Calculated properties

According to HSE06, tetragonal Gd2CuO4 (gadolinium copper oxide) (space group I4/mmm) (under uniaxial strain of -2.4% in the [100] direction, other dimensions fixed) has a largest spin moment on one atom of 6.840 μB. At the r2SCAN and r2SCAN+rVV10 level, tetragonal PdBa4P2 (space group I-42d) shows a static permittivity of 27.0. At the r2SCAN shifted to the HSE06 gap level, trigonal La2O2(CN2) (lanthanum oxycyanamide) (space group P-3m1) shows a refractive index at long wavelengths of 1.97, an electronic permittivity of 3.88, a refractive index at 589 nm of 2.01, a birefringence at long wavelengths of 0.298, a birefringence at 589 nm of 0.329 and a Abbe number of 32. Experimentally, Yb (Fm-3m) has a volume of 41.28 Å³/atom (diffraction). At the r2SCAN level, hexagonal Yb (ytterbium) (space group P6_3/mmc) shows a volume of 34.9 Å³/atom. At the PBEsol level, tetragonal AlBiO3 (space group P4mm) (10 GPa) (remark: without LO-TO splitting) shows a top optical phonon of 758 cm-1. According to r2SCAN+rVV10, trigonal AlMgRbCl6 (space group P-31c) has a distance to the next valence band of 0.00 eV. According to HSE06, cubic GaCoGe (space group F-43m) has a volume of 14.4 Å³/atom. According to r2SCAN, the La(3d) photoemission peak of t-lanthanum orthovanadate (reference: fcc lanthanum, in space group 225) has an initial state part of the shift of -3.69 eV. According to r2SCAN, the 119Sn Mössbauer spectrum of YNbNi2Sn2 (space group Pmn21) has a mean isomer shift against CaSnO3 or SnO2 of 1.57 mm/s. According to r2SCAN, Sr6MgAu (space group Amm2) has a field gradient Vzz (Mg) of 1.20 ×10²¹ V/m², a quadrupole coupling size (Mg) of 5.79 MHz and a highest NQR line (Mg) of 1.73 MHz. Measurements on TaRu (P4/mmm) find a volume of 15.79 Å³/atom (diffraction). According to r2SCAN, TaRu (space group P4/mmm) has a volume of 15.7 Å³/atom. At the r2SCAN+U level, BaMnO2Cl (space group Cmcm) shows a volume of 20.7 Å³/atom.